Computed values

## CdGa4Sb4Se (R3m), missing cadmium atom, growth conditions most conducive to defect formation
r2SCAN+rVV10 with HSE06 band edges results
formation energy (E_F = E_g/2): 0.78 eV

## Ag3Sc(PO4)2 (C2/m)
r²SCAN results
remark: has imaginary modes; without LO-TO splitting
ω_max(Γ): 1104 1/cm

## Sr3Al2As4 (C2/c), self-localized hole
r2SCAN+rVV10 results
remark: no self-trapped carrier was found
self-trapping energy: 0.00 eV

## Mg2InN (P63/mmc)
r²SCAN results
unscreened Drude ħω_p: 4.91 eV
unscreened plasma energy (minimum over polarisation directions): 2.08 eV
lowest plasmon excitation energy: 8.88 eV
plasmonic quality factor −ε_1/ε_2 at 633 nm: 1.9
solar absorptance of an opaque sample: 33 %

## Rb2CuCl4·2H2O (P42/mnm)
r2SCAN+U results
site-projected magnetic moment of Cu: 0.70 Bohr magnetons

## V6O13 (C2/m)
r2SCAN+U results
remark: In frozen waves, with the same functional and other k-points, the mode nearest to the one at 219i cm⁻¹ lies at 199i, so that frequency is doubtful
percent change in lattice parameter a per 1% change in volume: 0.32
Δb/b (%) per 1% ΔV/V: 0.24
linear strain along c (%) per 1% increase in volume: 0.45

## CuPt-ordered GaAs0.5P0.5 (R3m), arsenic interstitial
r2SCAN with HSE06 band edges results
number of unpaired electrons in the +1 charge state: 0.00
number of unpaired electrons in the 0 charge state: 1
number of unpaired electrons in the -1 charge state: 0.00

## Cu2WSe4 (P-42m)
r2SCAN+rVV10 shifted to the HSE06 gap results
calculated excess of the optical onset over the energy gap: 0.60 eV
threshold energy for direct absorption of 10 per micrometer: 2.71 eV
coefficient of direct absorption for 589 nm light: 0.00 per μm
theoretical maximum power conversion efficiency of a 0.5 μm thick solar cell from direct absorption: 12.4 %

## Ba2Pt4CuGa3 (P-4m2)
r²SCAN results
g(E_F): 0.44 per eV per atom

## ZnCl2 (Pna21), at 300 K
r2SCAN+rVV10 results
heat-carrier mean free path (median): 8.9 nm
median speed of heat-carrying phonons: 1.5 km/s
median relaxation time of heat-carrying phonons: 5.4 ps

## RbScTe2 (R-3m)
r2SCAN+rVV10 results
density: 4.74 g/cm^3
energy above the convex hull of competing phases: -56 meV per atom
cohesion energy: 3.97 eV atom⁻¹

## ordered Mg0.125Zn0.875O (P3m1), oxygen interstitial
r2SCAN with HSE06 band edges results
remark: further charges may be stable
zero-phonon line energy E_ZPL for capture of an electron by the defect with charge +1: 2.02 eV
d_FC (electron capture, initial charge state +1): 0.33 eV
average vibrational quantum for electron capture by a centre of charge +1: 76 meV
lower limit of the Huang-Rhys parameter for electron capture at q = +1: 4.3
classical ΔE_b for nonradiative electron capture at charge +1: 2.19 eV
photoluminescence peak energy for radiative recombination of a conduction-band electron with the defect in charge state +1: 1.70 eV

## LaCuZn2 (Cmcm)
r²SCAN results
elastic constant C44: 18.8 GPa
elastic constant C55: 52.4 GPa
elastic constant C66: 21.9 GPa

## Pb7Bi4Se13 (C2/m), cell and ions relaxed in r2SCAN+rVV10
r2SCAN+rVV10 with independent particles and HSE06's gap, where absorption reaches 1 per μm results
calculated optical gap E_opt: 1.38 eV
experimental value: optical gap = 0.23 eV (at an unstated temperature, by diffuse reflectance)

## ordered Al0.8Ga0.2As (Imm2)
PET-OMat-S (machine-learned potential) results
lowest ω_opt(Γ) (< 0 if imaginary): 68.95 1/cm

## TiNb2CN2 (I4/mmm)
r2SCAN+D3(BJ)+SOC results
calculated bandgap energy: 0.00 eV